Calculated properties

formula; symmetry; case; method; remark; result; observed
BaMn2N2; I4/mmm; -; r²SCAN; -; "density 6.28 g/cm³; cohesive energy 4.28 eV/atom"; -
Sc2AgRh; P4/mmm, No. 123; -; PET-OMAD-S (machine-learned potential); -; "shear modulus (Hill average) 41.69 GPa; Young's modulus (Hill average) 111.4 GPa; highest zone-centre vibration of the computed cell 266.2 cm⁻¹; energy of mixing from ScRh and ScAg in the Pm-3m structure 43.58 meV/atom; Poisson's ratio (Hill average) 0.337; longitudinal speed of sound in a polycrystal 4.877 km/s"; -
GeSi3; Cm; +2% uniaxial strain along [001], other dimensions held; PBE0; -; calculated band gap 1.62 eV; -
CsFeSiO4; P6_3, No. 173; -; PBE; -; "density 3.75 g/cm³; energy above competing phases -21 meV/atom; cohesive energy 5.33 eV/atom"; -
ZnTe; -; +0.8% isotropic strain within the (001) plane; Stillinger-Weber (force field); -; volume 28.6 Å³/atom; unstrained ZnTe (F-43m): volume = 28.08 Å³/atom (diffraction)
LaMnPt; Pnma, No. 62; -; PBEsol; -; magnetic moment 0.00 μB/atom; -
TiRu2Al; P4/mmm; -; WC; -; "density of states within about 0.2 eV of the Fermi level 0.594 states/eV per atom; mean Fermi velocity 4.230 10⁵ m/s"; -
Li2O; Fm-3m; -; LDA; -; "hole mass (harmonic mean over directions) 1.327 m_e; shear modulus (Hill average) 79.46 GPa; Young's modulus (Hill average) 186.1 GPa; elastic constant C11 229.2 GPa; elastic constant C12 26.71 GPa"; Young's modulus = 140 GPa (ceramic), C11 = 216 GPa, C12 = 25 GPa
SnClF3; I4mm; -; r2SCAN+rVV10; -; "density 3.74 g/cm³; cohesive energy 3.77 eV/atom"; -
beta-Ga2Se3; Cc; -; r²SCAN; without LO-TO splitting; highest zone-center phonon 284 cm-1; -
MgMnGe; F-43m, No. 216; -; r²SCAN; -; calculated least direct gap 0.48 eV; -
YMnCo; I4_1md, No. 109; -; r²SCAN; -; volume 18.4 Å³/atom; -
matlockite-type PbFBr; -; -; PET-OMAD-S (machine-learned potential); -; volume 21.7 Å³/atom; volume = 22.10 Å³/atom (diffraction)
KVSe2; R-3m, No. 166; -; r²SCAN; the magnetic order is undecided; "largest atomic moment 1.89 μB; magnetisation 0.24 T; lead of parallel spins over the best other order 0.0 meV per magnetic atom"; -
Li2GeN2; P2_1/c, No. 14; -; r2SCAN+rVV10; -; formation energy -0.58 eV/atom; -
La2Ge5Si; Amm2, No. 38; -; r2SCAN+rVV10; -; formation energy -0.48 eV/atom; -
AgO; C2/m, No. 12; -; r²SCAN; -; formation energy -0.13 eV/atom; Ag2O2 (P21/c): formation enthalpy = -24.7 kJ/mol (298 K)
Sr2TiGeO6; Fm-3m; -; r²SCAN; -; "density 5.69 g/cm³; cohesive energy 5.90 eV/atom"; -
NaCl-type ScSe; -; -; RPBE; -; volume 21.2 Å³/atom; volume = 20.09 Å³/atom (diffraction)
TmPdGe; Imm2, No. 44; -; PBE; -; "density 10.05 g/cm³; energy above competing phases 19 meV/atom; states at Fermi level 0.57 per eV per atom"; -
ScPS4; C2/m, No. 12; (001) surface plane; r2SCAN+rVV10; -; surface ionization energy 6.63 eV; -
Ta8Ni8GeSi7; Pm; -; r²SCAN; -; formation energy -0.46 eV/atom; -
Ba2FeRuO6; R-3m; -; r²SCAN; -; volume 13.3 Å³/atom; -
LiAlGe; F-43m; -; r²SCAN; -; volume 17.7 Å³/atom; volume = 17.81 Å³/atom (293 K, diffraction)
InHf4N3; P6_3/mmc, No. 194; -; r2SCAN, from the Fermi surface; -; mean plasma frequency 2.87 eV; -
CaI2; Pnma, No. 62; temperature: 300; Boltzmann equation in PET-MAD, on a structure that the potential relaxed and DFT didn't; -; "mean lattice thermal conductivity at 300 K by the Boltzmann equation in a learned potential 1.00 W/(m K); lattice thermal conductivity in its best direction at 300 K by the Boltzmann equation in a learned potential 1.67 W/(m K); lattice thermal conductivity in its worst direction at 300 K by the Boltzmann equation in a learned potential 0.54 W/(m K); ratio of the best direction's lattice thermal conductivity to the worst's at 300 K by the Boltzmann equation in a learned potential 3.11; mean lattice thermal conductivity with one isotope of each element at 300 K by the Boltzmann equation in a learned potential 1.00 W/(m K); mean width of the phonons, as a share of their frequency, at 300 K by the Boltzmann equation in a learned potential 2.9 %"; -
NaSc(CN2)2; P2/m, No. 10; -; r2SCAN+rVV10; -; "density 2.48 g/cm³; energy above competing phases -38 meV/atom; cohesive energy 5.84 eV/atom"; -
TlBa2Nb3O10; P4/mmm, No. 123; -; r²SCAN; -; "density 6.23 g/cm³; energy above competing phases 17 meV/atom; cohesive energy 6.27 eV/atom"; -
Li9Cr2N7; P1; -; r²SCAN; -; formation energy -0.72 eV/atom; -
ZrTiO4; Pnc2, No. 30; -; r²SCAN; -; static dielectric constant 37.8; ZrTiO4 (phase not stated): static permittivity = 39.9 (ceramic, furnace-cooled (low) form)
CsPb7; R-3m, No. 166; -; r²SCAN; -; formation energy -0.07 eV/atom; -
GeBrCl; Pnma; -; r2SCAN+rVV10; -; volume 29.4 Å³/atom; -